In2PtSr (Cmcm, no. 63) by DFT (r2SCAN) → Drude plasma frequency 4.3 eV, rms Fermi velocity 0.65 ×10⁶ m/s, total DOS at the Fermi level (both spins) 0.40 per eV per atom, electron–phonon coupling constant λ 0.33, electron–phonon transport coupling constant λ_tr 0.33, energy below which phonons contribute 50% of the transport coupling constant λ_tr 10 meV
Bi4Ta2O11 (P-1) by DFT (r2SCAN) → average volume per atom 14.6 Å³/atom
zinc-blende ZnS (F-43m), -1% uniaxial strain along [001] by DFT-PBEsol → energy relative to the unstrained structure 0.427 meV/atom, uniaxial stress (+ tensile, − compressive) -0.558 GPa
Bi3Sn2In2 (Cmmm, no. 65) by r²SCAN+rVV10 → DOS(E_F) 0.59 per eV per atom
Hf2N3 (Ia-3) by DFT (r2SCAN) → computed band gap 0.00 eV
shandite-type Tl2Pd3S2 by DFT (r2SCAN) → T_c using a Morel–Anderson pseudopotential μ* of 0.10 0.55 K, T_c using a Morel–Anderson pseudopotential μ* of 0.16 0.12 K
Sn2Au2Ca3 (C2/m, no. 12) by DFT (r2SCAN) → imaginary part of the interband dielectric function at 0.5 eV 23, imaginary part of the interband dielectric function at 0.75 eV 22, imaginary part of the interband dielectric function at 1 eV 17, imaginary part of the interband dielectric function at 1.25 eV 14, imaginary part of the interband dielectric function at 1.5 eV 14, imaginary part of the interband dielectric function at 2 eV 19
yellow-phase SnRbI3 (Pnma, no. 62) by HSE06+D3 → average volume per atom 39.6 Å³/atom; vs experiment: volume 41.84 Å³/atom (diffraction)
GaCuSiSe4 (I-4, no. 82) by DFT (r2SCAN) → maximum thickness-shear electromechanical coupling coefficient k² 0.2 %, thin-film piezo coefficient e31f (max.) 0.12 C/m², energy-harvesting figure of merit FOM_max 0.16 GPa
SnCdCu2Te2Se2 (Fmm2, no. 42) by HSE06 with spin–orbit coupling → effective mass of electrons 0.12 m0
diamond cubic Si, Zn(Si)–Cr(i) by DFT (r2SCAN) → (+1/0) CTL above the VBM 0.29 eV, acceptor ionization energy (0/−1) 0.66 eV
Al3Mn4Sc2C3 (C2/c, no. 15) by DFT (r2SCAN) → unscreened plasma frequency 1.65 eV, rms band velocity at the Fermi level 1.97 ×10⁵ m/s, ρ·λ 38.5 ×10⁻¹⁶ Ω m², lowest plasma frequency ω_p 0.84 eV, largest principal value of ω_p 2.12 eV, resistivity–mean free path product along the best axis 25.8 ×10⁻¹⁶ Ω m²
CoNiSi4 (R-3m), (01-12) surface, ending in 2 Si over CoNi by DFT (r2SCAN) → mean of the two principal surface stresses (tension positive) 0.5 N/m
In2AgLa8 (Immm, no. 71) by DFT (r2SCAN) → 5d-projected local density of states at the Fermi level per eV per lanthanum atom 1.14, 4f-projected local density of states at the Fermi level per eV per lanthanum atom 0.13, 4d-projected local density of states at the Fermi level per eV per silver atom 0.061, 5s-projected local density of states at the Fermi level per eV per indium atom 0.031, 5p-projected local density of states at the Fermi level per eV per indium atom 0.23
ZnIr2CaSi (P4/nmm, no. 129) by DFT (r2SCAN) → B_0 151 GPa
Au2PtY3 (P4/mmm, no. 123) by DFT (r2SCAN) → ⟨V_Bader⟩(Y) 15.2 Å^3, ⟨V_Bader⟩(Pt) 29.2 Å^3, ⟨V_Bader⟩(Au) 29.8 Å^3
Ca5MgTe6 (C2/m) by r²SCAN+rVV10 → stiffness matrix element C11 78.1 GPa, stiffness matrix element C12 22.8 GPa, stiffness matrix element C13 28.4 GPa, stiffness matrix element C22 77.6 GPa, stiffness matrix element C23 28.1 GPa, stiffness matrix element C33 72.4 GPa
Mn4CaC3 (P4/mmm, no. 123), double counting: fixed, bands: pbesol, kelvin: 600 by PBEsol+DMFT at 600 K with a fixed double counting → relative DMFT spectral weight of the magnetic ions at the poorer gap edge (taken as 0 for no gap or a gap set by a wide band) 0.00 %
CuKCl2F (I4/mcm, no. 140) by r²SCAN+U → distance to the convex hull 30 meV/atom, ρ_calc 3.16 g cm⁻³
Hf0.233Sm0.767N (Fm-3m), random alloy by DFT (r2SCAN) → mixing enthalpy -15.5 meV/atom, interaction parameter of mixing Ω_mix -0.174 eV per shared site, ρ_calc 9.51 g cm⁻³, relative volume deviation from Vegard's law -0.4 %
Pt2Ti2Ca (I4/mmm, no. 139) by DFT (r2SCAN) → unscreened Drude plasma energy 3.02 eV, unscreened plasma energy (minimum over polarisation directions) 2.88 eV, energy of the lowest plasmon mode 10.15 eV, opaque-surface solar absorptance α_sol 50 %, daylight transmittance of a 10 nm film 32 %, spectral width of the indefinite-permittivity range 0.00 eV
CaMn3Cl8 (R-3m), at 300 K by r²SCAN+U+rVV10 → upper cut-off frequency enclosing 50% of the integrated spectral thermal conductivity κ(ω) for 100 nm grains 54 cm⁻¹, upper cut-off frequency enclosing 90% of the integrated spectral thermal conductivity κ(ω) for 100 nm grains 115 cm⁻¹
amorphous W25O75, electrons trapped by the film itself, average over sites by DFT (r2SCAN) (remark: the same calculation in HSE06 failed its lab check; a learned potential made the glass) → acceptor ionization energy (0/−1) 2.60 eV, (−1/−2) CTL above the VBM 2.84 eV, (0/−2) CTL above the VBM 2.72 eV
amorphous 41.8Ta2O5–25.5SrO–25.5ZrO2–7.1SiO2 (mol%) by r²SCAN+rVV10 (remark: a learned potential made the glass; this method failed its lab check; its conductivities tend to be low) → thermal conductivity at 600 K from Allen-Feldman theory 0.774 W/(m K)
Bi2Ba4O (I4mm, no. 107), holes by r²SCAN with spin–orbit coupling (remark: The undoped crystal's own electrons and holes change the coefficient by 10 μV/K or more up to 10¹⁸ per cm³ at 600 K and up to 10¹⁹ at 900 K, and the second set's often at heavier doping and lower temperature too. Those values hang on the gap, and on giving electrons and holes the same relaxation time. r2SCAN usually makes a gap too narrow. HSE06 gives these bands a gap of 0.49 eV) → (PF/τ)_max (300 K) 3.3 ×10¹⁰ W/(m K² s), (PF/τ)_max (600 K) 7.5 ×10¹⁰ W/(m K² s), (PF/τ)_max (900 K) 11 ×10¹⁰ W/(m K² s)
NbVSi2As2 (P4mm) by DFT (r2SCAN) → ⟨V_Bader⟩(Nb) 13.4 Å^3, ⟨V_Bader⟩(V) 10.0 Å^3, ⟨V_Bader⟩(Si) 14.8 Å^3, ⟨V_Bader⟩(As) 19.1 Å^3
Ru7Ni (Fm-3m, no. 225) by DFT-PBEsol → formation energy 0.16 eV per atom
amorphous Ge45Sb11Se29Te15 by r²SCAN+rVV10 (remark: a learned potential made the glass; this method failed its lab check; its conductivities tend to be low) → thermal conductivity at 600 K from Allen-Feldman theory 0.186 W/(m K)
InCoLa2O6 (P21/c, no. 14), at 300 kelvin by r²SCAN+U → cubic force at classical thermal amplitudes (% of harmonic) 15, percentage contribution of four-phonon processes to the scattering of heat-carrying phonons 6, percentage contribution of tunneling to thermal conductivity 10
4H-SiC, B(Si)–F(C) by hybrid DFT (HSE06) → (+2/0) CTL above the VBM 1.76 eV, (+2/0) CTL below the CBM 1.38 eV
PtMgSr3O6 (R-3c, no. 167), V(Pt) center by r²SCAN with HSE06 band edges → no. of unpaired electrons for defect charge +2 0.00, no. of unpaired electrons for defect charge 0 0.00, no. of unpaired electrons for defect charge -2 0.00, no. of unpaired electrons for defect charge -3 1, no. of unpaired electrons for defect charge -4 0.00
Ta4CuAl3 (P3m1) by DFT (r2SCAN) → average volume per atom 16.6 Å³/atom